Calculated properties

Nb3AlB8 in P6/mmm, hexagonal | r2SCAN (remark: metallic, and in good metals electrons carry most of the heat) | bulk over shear modulus: 1.51 | longitudinal sound speed: 8.97 km/s | transverse sound speed: 5.32 km/s | mean sound speed: 5.89 km/s | Debye temperature: 840 K | minimum lattice thermal conductivity: 2.5 W/(m K)
Rb2PbCr2O8 in R-3m, rhombohedral | r2SCAN | field gradient Vzz (Rb): -5.20 ×10²¹ V/m² | field gradient's asymmetry (Rb): 0.00 | quadrupole coupling size (Rb): 16.8 MHz | highest NQR line (Rb): 8.40 MHz | field gradient Vzz (Pb): -22.4 ×10²¹ V/m² | field gradient's asymmetry (Pb): 0.00
Cd7ZnTe8 in F-43m, cubic, Te self-interstitial (Te_i), in the growth that favours it most | r2SCAN+rVV10 with HSE06 band edges | formation energy with Fermi level at valence band top (charge +2): 1.42 eV | formation energy with Fermi level at valence band top (charge +1): 1.20 eV | formation energy with Fermi level at valence band top (charge 0): 1.51 eV | formation energy with Fermi level at valence band top (charge -1): 3.94 eV | formation energy with Fermi level at valence band top (charge -2): 5.41 eV
Gd2Si2O7 in P21/c, monoclinic | r2SCAN | bulk over shear modulus: 2.10 | longitudinal sound speed: 5.48 km/s | transverse sound speed: 2.96 km/s | mean sound speed: 3.30 km/s | Debye temperature: 431 K | minimum lattice thermal conductivity: 1.2 W/(m K)
Ni3Cr2Ti(PO4)6 in R3, rhombohedral | r2SCAN+U | density: 3.56 g/cm³
Ca6AgAu2 in Immm | r2SCAN | volume: 30.3 Å³ per atom
NaCdOF in P4/mmm, tetragonal | r2SCAN+rVV10 | shear modulus: 45 GPa | Young's modulus: 116 GPa
KTaO3 in C2/c, monoclinic | vdW-DF (remark: doubtful: it includes the strain energy of another functional's geometry) | energy of formation: -2.81 eV per atom [measured: KTaO3 (perovskite, Pm-3m): formation enthalpy -1408 kJ/mol (powder, calorimetry)]
Mo2SeS3 in P3m1, trigonal, antisite Se on the Mo sublattice (SeMo), site 1b at 1/3 2/3 0.49, in the growth that favours it most | r2SCAN+rVV10 with HSE06 band edges | formation energy with Fermi level at valence band top (charge +2): 4.39 eV | formation energy with Fermi level at valence band top (charge +1): 3.77 eV | formation energy with Fermi level at valence band top (charge 0): 3.88 eV | formation energy with Fermi level at valence band top (charge -1): 4.65 eV | formation energy with Fermi level at valence band top (charge -2): 5.95 eV
SrCu2GeS4 in P3221, trigonal, (10-10) facet, S-terminated, with S and Sr beneath, from the bulk band edges | HSE06 | surface electron affinity: 3.16 eV
Cs2Ge2O3 in R-3m, rhombohedral | GAM | bulk modulus: 23 GPa
Mg2Pd3Cu in P-3m1, trigonal | r2SCAN | permittivity at 633 nm (ε1): -9.8 | permittivity at 633 nm (ε2): 13
Cs2NaZrCl6 in Fm-3m | r2SCAN+rVV10 | mean electron mass: 2.70 electron masses
Sc2FeCo in P4/mmm, tetragonal | RPA@PBEsol (remark: doubtful: it includes the strain energy of another functional's geometry) | energy of formation: -0.11 eV per atom
La2InSbO7 in Imma, orthorhombic | r2SCAN | mean electron mass: 0.40 electron masses
Mo3Se2S4 in P3m1, trigonal | r2SCAN+rVV10 and r2SCAN | strongest Raman line: 247 cm-1 | strongest Raman line percent of area: 35 | strongest Raman line efficiency: 1600 ×10⁻⁹ per cm per sr | total Raman efficiency: 4600 ×10⁻⁹ per cm per sr | mean electronic permittivity: 11.65
ZrPt5Sb in P4/mmm, tetragonal | r2SCAN | states at Fermi level with spin-orbit coupling: 0.48 per eV per atom
CdHg3S4 in Pmn21, orthorhombic, Bi atom occupying a Cd lattice site (BiCd), 1 in 4 | PET-OMat-S (machine-learned potential) | substitution energy: 1.14 eV
Ca2SnSbO6 in P21/m, monoclinic | r2SCAN | resistivity times mean free path along worst axis: 143 ×10⁻¹⁶ Ω m²
Mg2RhGe in P63/mmc | r2SCAN | colour CIELAB (L*): 80 | colour CIELAB (a*): -3 | colour CIELAB (b*): 7 | colour CIELAB (C*): 8
ScMgRh2 in P4/mmm, tetragonal | r2SCAN | bulk modulus: 138 GPa
AgBiCuF6 in C2/c, monoclinic | r2SCAN+U | mean Bader charge (Ag): 0.82 e | mean Bader charge (Bi): 2.24 e | mean Bader charge (Cu): 1.42 e | mean Bader charge (F): -0.75 e
orthorhombic Si2N2O in Cmc21, orthorhombic, migration of the Ge interstitial, neutral charge state | r2SCAN | migration barrier (along [0 0 1]): 0.88 eV | upper bound on the migration barrier (within the (1 0 0) plane): 3.77 eV
WRuB in C2/m, monoclinic | r2SCAN | shear modulus: 137 GPa | Young's modulus: 362 GPa | Poisson ratio: 0.32 | density: 14.2 g/cm³ | hydrostatic bulk modulus: 334 GPa | universal anisotropy index: 1.2